Computed values

GdEuLiTe3 (C2/m)
functional: r2SCAN+rVV10
volume: 30.7 Å³ per atom

G-type Ce2Si2O7
functional: DFT (r2SCAN)
volume: 14.1 Å³ per atom
measured: volume 14.09 Å³/atom (298 K, diffraction)

SnRu4Ti2Ge (I41/amd)
functional: r2SCAN+rVV10
volume: 14.4 Å³ per atom

TlMg7 (P-6m2)
functional: DFT (LDA)
volume: 21.8 Å³ per atom

Zn6TiMg (P4/mmm)
functional: DFT (r2SCAN)
volume: 15.1 Å³ per atom

Sr2MnO2Cl2 (I4/mmm), -1.6% uniaxial strain along [001]
functional: DFT (r2SCAN)
volume: 18.4 Å³ per atom

zinc-blende SiGe (F-43m)
functional: DFT (r2SCAN)
volume: 21.3 Å³ per atom

HfZrS3Te (Cm), +1.5% biaxial strain in the (100) plane
functional: vdW-DF2
volume: 28.4 Å³ per atom

V4IBr7 (P3m1)
functional: rVV10
remark: not the ground state
volume: 26.7 Å³ per atom

Ag4Sr3BaSe6 (Cm)
functional: hybrid DFT (HSE06)
volume: 26.7 Å³ per atom

WSi2P4 (P63/mmc)
functional: r2SCAN+rVV10
volume: 18.6 Å³ per atom

GaZnTi (P-6m2)
functional: PET-OMat-S (machine-learned potential)
volume: 15.5 Å³ per atom

MoHfS3Te (P3m1)
functional: r2SCAN+rVV10
volume: 21.7 Å³ per atom

In5N2As2Sb (R3m)
functional: PET-OMAD-S (machine-learned potential)
volume: 23.7 Å³ per atom

Ga7AgEu2 (P-4m2)
functional: DFT (r2SCAN)
volume: 20.2 Å³ per atom

Cr2U (Fd-3m)
functional: optPBE-vdW
volume: 15.1 Å³ per atom

WNb5Ta4 (P4/mmm)
functional: DFT (r2SCAN)
volume: 17.8 Å³ per atom

Ir3ScB (P-6m2)
functional: DFT (r2SCAN)
volume: 14.1 Å³ per atom
measured: Ir3ScB (Pm-3m): volume 12.79 Å³/atom (diffraction)

V4K3CsN8 (P-4m2)
functional: hybrid DFT (HSE06)
volume: 17.2 Å³ per atom

Nb8InPr7O32 (C2)
functional: DFT (r2SCAN)
volume: 13.4 Å³ per atom

Zn4Mg7Ba3 (C2/m)
functional: DFT (r2SCAN)
volume: 27.0 Å³ per atom

Au3V (R-3m)
functional: PET-OMat-S (machine-learned potential)
volume: 17.5 Å³ per atom

Ta2ZrC3 (C2/m)
functional: DFT (PBEsol)
volume: 11.4 Å³ per atom

BiAgP2S6 (P-1)
functional: AM05
remark: it relaxed far from the starting structure
volume: 23.5 Å³ per atom
measured: volume 21.67 Å³/atom (293 K, diffraction)